compound	symmetry	system	functional	Mn²⁺ emission energy [eV]
cubic Mg2Ge3O8	P4332	-	a hybrid's calculation of manganese's light (HSE06 ΔSCF on r²SCAN+U's structure, scaled to measurement)	2.346
tetragonal SrTiF6	P42/mcm	ion: Mn2+, site: Sr	a hybrid's calculation of manganese's light (HSE06 ΔSCF on r²SCAN+U's structure, scaled to measurement)	2.55
cubic CaF2	-	-	a hybrid's calculation of manganese's light (HSE06 ΔSCF on r²SCAN+U's structure, scaled to measurement)	2.453